Calculated properties

Formula	Symmetry	Method	Volume [A^3/atom]	observed
Y3ZnSn3	C2/m	r²SCAN	25	-
lanthanum calcium oxyborate	Cm	rVV10	13	volume 13.01 Å³/atom (diffraction)